DFT (r2SCAN) predicts that LiInI in I4/mmm has a volume of 29.7 Å3/atom.
DFT (r2SCAN) gives monoclinic Ba8O18SrTe3 in P21/c a volume of 16.3 Å3/atom.
DFT (r2SCAN) gives NiAs-type PtBi in P63/mmc a volume of 23.0 Å3/atom. Experiment gives it a volume of 22.13 Å³/atom (diffraction).
DFT (r2SCAN) predicts that Mg6CdIn in P-6m2 has a volume of 21.7 Å3/atom.
r2SCAN+rVV10 gives orthorhombic ORb2S2Zr in Cmcm a volume of 27.6 Å3/atom.
DFT (PBEsol) gives tetragonal CNbPTi in P4/mmm a volume of 12.9 Å3/atom.
DFT (PBE) gives tetragonal O4RhSb in I41md a volume of 11.6 Å3/atom.
DFT (r2SCAN) gives trigonal CaCu2Ge2Na in P-3m1 a volume of 18.3 Å3/atom.
DFT (r2SCAN) gives hexagonal AgPt in P-6m2 a volume of 16.1 Å3/atom.
r2SCAN+D4 predicts that triclinic Cl6O2S2 in P-1 has a volume of 25.4 Å3/atom.
PET-OMAD-S (machine-learned potential) predicts that tetragonal AsBIn2P2 in I-4m2 has a volume of 20.7 Å3/atom.
DFT (PBEsol) gives shandite-type Ni3S2Sn2 (uniaxial [0001] strain of -2.4%) a volume of 15.7 Å3/atom. Experimentally, unstrained Ni3S2Sn2 (R-3m) has a volume of 16.19 Å³/atom (diffraction).
DFT (r2SCAN) gives cubic Mo2NbW in Fm-3m a volume of 16.2 Å3/atom.
r2SCAN+rVV10 gives rhombohedral Li4PrSb3Zn in R3m a volume of 22.6 Å3/atom.
r2SCAN+rVV10 predicts that MgMn4Te5 in Cmcm has a volume of 24.5 Å3/atom.
DFT (LDA) predicts that rosiaite-type O6PbSb2 has a volume of 14.1 Å3/atom. In the lab, O6PbSb2 (P-31m) shows a volume of 14.49 Å³/atom (diffraction).